{"formula": "VSnSSe3", "sg": "Cm", "xc": "PBEsol+DMFT", "calculated band gap [eV]": 0.00}
{"formula": "C12H10S2", "sg": "P21/c", "xc": "HSE06+D3", "calculated band gap [eV]": 2.97}
{"formula": "V24Bi7LuO72", "sg": "C2", "xc": "HSE06", "calculated band gap [eV]": 3.89}
{"formula": "InNb3", "sg": "P4/mmm", "xc": "HSE06", "calculated band gap [eV]": 0.00, "experiment": "InNb3 (Pm-3n): band gap 0 eV (a metal, no gap)"}
{"formula": "CuAu-type copper indium sulfide", "case": "+1% (100) biaxial strain", "xc": "TPSSh", "calculated band gap [eV]": 0.73, "experiment": "unstrained CuInS2 (chalcopyrite, I-42d): band gap 1.6 eV (single crystal, optical absorption)"}
{"formula": "Ba2BN2F", "sg": "Pnma", "xc": "HSE06", "calculated band gap [eV]": 3.69}
{"formula": "LaxBi1−xVO4 (x = 0.125)", "sg": "I41/amd", "case": "random mixed crystal", "xc": "HSE06", "calculated band gap [eV]": 3.93}
{"formula": "Sn2Sc2Eu2O", "sg": "I4/mmm", "xc": "HSE06", "calculated band gap [eV]": 0.00}
{"formula": "MnGe3S2Te2", "sg": "R-3m", "xc": "HSE06", "calculated band gap [eV]": 0.53}
{"formula": "NH4Cl", "sg": "P-43m", "xc": "r2SCAN0", "calculated band gap [eV]": 7.60}
{"formula": "Pb3GeO", "sg": "Pm-3m", "xc": "PBEsol", "calculated band gap [eV]": 0.00}
{"formula": "MgNi2Al", "sg": "Fm-3m", "xc": "SG4", "calculated band gap [eV]": 0.00}
{"formula": "MgSc4Co5", "sg": "P4/mmm", "xc": "LAK", "calculated band gap [eV]": 0.00}
{"formula": "C14H9CuN6S", "sg": "P-1", "xc": "r2SCAN+rVV10", "calculated band gap [eV]": 0.68}
{"formula": "La6Pt2Sn", "sg": "Immm", "xc": "r2SCAN", "calculated band gap [eV]": 0.00}
{"formula": "(NixCo1−x)2GeO4 (x = 0.25)", "sg": "Fd-3m", "case": "random mixed crystal", "xc": "HSE06", "calculated band gap [eV]": 3.01}
{"formula": "BiLaS", "sg": "P4/nmm", "xc": "HSE06", "calculated band gap [eV]": 0.00}
{"formula": "matlockite-type lanthanum oxychloride", "xc": "HSE06", "calculated band gap [eV]": 5.70}
{"formula": "PbGeSi4N8", "sg": "I-4", "case": "sheared by +4.5% between the [100] and [001] axes", "xc": "HSE06", "calculated band gap [eV]": 3.25}
{"formula": "MgSnAsP", "sg": "Cc", "xc": "G0W0 with spin-orbit coupling", "calculated band gap [eV]": 1.78}
{"formula": "Al3Pt", "sg": "P-3m1", "xc": "SG4", "calculated band gap [eV]": 0.00}
{"formula": "Ta2MgN4", "sg": "Cmcm", "xc": "HSE06", "calculated band gap [eV]": 1.29}
{"formula": "CuAu3F9", "sg": "C2221", "xc": "HSE06", "calculated band gap [eV]": 1.92}
{"formula": "Cs3HoSc2Te6", "sg": "C2/m", "xc": "HSE06", "remark": "4f levels left out", "calculated band gap [eV]": 1.65}